[HSE06] monoclinic Ge2BiSbSe5 (space group Cm): calculated widest gap near the Fermi level = 0.412 eV, calculated gap between filled and empty levels = 0.412 eV
[B3LYP] Ag2ZnSnS4 (space group I-42m), Ge substituting for Sn, 1 in 4: calculated widest gap near the Fermi level = 1.636 eV, calculated gap between filled and empty levels = 1.636 eV
[r²SCAN] orthorhombic VCoO4 (space group Cmcm): calculated widest gap near the Fermi level = 1.090 eV, calculated gap between filled and empty levels = 1.090 eV
[HISS] Bi4V2O11 (space group P-1): calculated widest gap near the Fermi level = 4.021 eV, calculated gap between filled and empty levels = 4.021 eV
[SCAN+rVV10] monoclinic HfPbK2Se4 (space group P2/m), neutral K-on-Pb antisite defect (K_Pb), 32-atom cell: calculated widest gap near the Fermi level = 0.905 eV, calculated gap between filled and empty levels = 0.000 eV
[r2SCAN0] chalcopyrite AgGaS2 (space group I-42d), Nb substituting for Ga, 1 in 8 (remark: doubtful): calculated widest gap near the Fermi level = 2.098 eV; vs experiment: undoped AgGaS2 (chalcopyrite, I-42d): band gap = 2.7 eV (298 K)
[HSE06] ferroelectric TaLiO3 (space group R3c), substitutional Sc impurity at the Li site (Sc_Li), 1 in 8 (remark: doubtful: the moment doesn't fit the electron count, so bands are partly filled on this k-mesh): calculated widest gap near the Fermi level = 4.831 eV, calculated gap between filled and empty levels = 0.000 eV, net spin moment of the cell = 0.750 μB, largest spin moment on one atom = 0.174 μB; vs experiment: undoped TaLiO3 (R3c): band gap = 4.71 eV (UV absorption edge)
[HSE06] tetragonal MoBaO4, substitutional Pt impurity at the Mo site (Pt_Mo), 1 in 4: calculated widest gap near the Fermi level = 2.746 eV, calculated gap between filled and empty levels = 2.746 eV; vs experiment: undoped MoBaO4 (I41/a): band gap = 4.43 eV (Urbach fit of absorption edge)
[HSE06] InGaAlP3 (space group Pm), neutral In-on-Al antisite (site 2 of 2), 24-atom cell: calculated widest gap near the Fermi level = 2.150 eV, calculated gap between filled and empty levels = 2.150 eV
[M06-2X] beta-Y2Si2O7 (space group C2/m), substitutional Ge impurity at the O site (Ge_O) (site 3 of 3), 4.76% Ge: calculated widest gap near the Fermi level = 4.581 eV, calculated gap between filled and empty levels = 4.581 eV
[DD-r2SCANH] rhombohedral Al2Mg3Se6 (space group R3), substitutional Zn impurity at the Mg site (Zn_Mg), 1 in 9: calculated widest gap near the Fermi level = 3.800 eV, calculated gap between filled and empty levels = 3.800 eV
[SCAN+rVV10] Cs2PdHgCl6 (space group I4/mmm), Ba substituting for Cs, 1 in 6: calculated widest gap near the Fermi level = 0.899 eV, calculated gap between filled and empty levels = 0.000 eV
[TASK] triclinic AlIn6P6As (space group P1), substitutional Se impurity at the P site (Se_P) (site 4 of 6), 1 in 12: calculated widest gap near the Fermi level = 1.673 eV, calculated gap between filled and empty levels = 0.000 eV
[HSE06] La2Zr2GeO9 (space group C2/m), neutral Ge-on-Zr antisite (site 1 of 2), 28-atom cell: calculated widest gap near the Fermi level = 5.071 eV, calculated gap between filled and empty levels = 5.071 eV
[HSE06] triclinic Cd2P2O7 (space group P-1): calculated widest gap near the Fermi level = 4.746 eV, calculated gap between filled and empty levels = 4.746 eV
[GW (G0W0 from PBEsol)] rhombohedral Zn5HgSe6 (space group R3), neutral Zn self-interstitial (Zn_i), 24-atom cell: calculated widest gap near the Fermi level = 1.095 eV, calculated gap between filled and empty levels = 1.095 eV
[HSEsol] monoclinic CrScNa2Se4 (space group P2/m), substitutional Co impurity at the Cr site (Co_Cr), 1 in 4 (remark: doubtful: the result may owe much to the strain of another method's geometry): calculated widest gap near the Fermi level = 0.741 eV, calculated gap between filled and empty levels = 0.741 eV
[RS-DDH] rhombohedral ZnNi3O7 (space group R-3), substitutional N impurity at the O site (N_O) (next to 3 Ni), 1 in 28: calculated widest gap near the Fermi level = 1.565 eV, calculated gap between filled and empty levels = 1.565 eV, net spin moment of the cell = 1 μB, largest spin moment on one atom = 0.596 μB
[HSE06] triclinic Pt4SnS10 (space group P-1), substitutional Rh impurity at the Pt site (Rh_Pt) (site 2 of 2), 1 in 8: calculated widest gap near the Fermi level = 1.202 eV, calculated gap between filled and empty levels = 0.000 eV
[HSE06] Li2BaSrSb2 (space group P-3m1), neutral Sr-on-Ba antisite, 24-atom cell: calculated widest gap near the Fermi level = 1.267 eV, calculated gap between filled and empty levels = 1.267 eV
[PBE0] monoclinic AlGaS2Se (space group Cm): calculated widest gap near the Fermi level = 3.648 eV, calculated gap between filled and empty levels = 3.648 eV
[optB88-vdW] tetragonal B2CS (space group I-42d), substitutional In impurity at the B site (In_B), 1 in 32: calculated widest gap near the Fermi level = 1.327 eV, calculated gap between filled and empty levels = 1.327 eV
[r²SCAN] hexagonal CdFrCl3 (space group P6_3/mmc), substitutional Te impurity at the Cl site (Te_Cl), 1 in 18: calculated widest gap near the Fermi level = 2.394 eV, calculated gap between filled and empty levels = 0.832 eV
[DD-RSH-CAM] orthorhombic ZnCd5Se5Te (space group Pmm2), neutral vacant Se site (Va_Se) (site 4 of 5), 24-atom cell: calculated widest gap near the Fermi level = 1.776 eV, calculated gap between filled and empty levels = 1.776 eV
[HSE06] orthorhombic MgGeN2 (space group Pna21): calculated widest gap near the Fermi level = 4.166 eV, calculated gap between filled and empty levels = 4.166 eV; vs experiment: MgGeN2 (Pna21): band gap = 4.28 eV (film, optical transmittance)
[PBEsol] monoclinic CaSrBa2O4 (space group P2/m), neutral vacant Ca site (Va_Ca), 32-atom cell: calculated widest gap near the Fermi level = 2.691 eV, calculated gap between filled and empty levels = 0.000 eV
[r²SCAN] monoclinic InSc5Y2N8 (space group C2/m), substitutional Cd impurity at the Y site (Cd_Y), 1 in 6: calculated widest gap near the Fermi level = 1.142 eV, calculated gap between filled and empty levels = 0.000 eV
[RS-DDH] hexagonal Bi2Si3O9 (space group P6_3/m): calculated widest gap near the Fermi level = 6.405 eV, calculated gap between filled and empty levels = 6.405 eV
[DD-r2SCANH] rhombohedral TlK2AsCl6 (space group R3): calculated widest gap near the Fermi level = 3.808 eV, calculated gap between filled and empty levels = 3.808 eV
[mBJ] trigonal ZnCd5S4Se2 (space group P3m1): calculated widest gap near the Fermi level = 2.056 eV, calculated gap between filled and empty levels = 2.056 eV
[MS2] Mg5PbGe6O18 (space group C2/c), far pair: calculated widest gap near the Fermi level = 2.116 eV, calculated gap between filled and empty levels = 2.116 eV
[HSE06] trigonal SnGe5Se5Te (space group P3m1), substitutional In impurity at the Sn site (In_Sn), 1 in 4: calculated widest gap near the Fermi level = 0.318 eV, calculated gap between filled and empty levels = 0.000 eV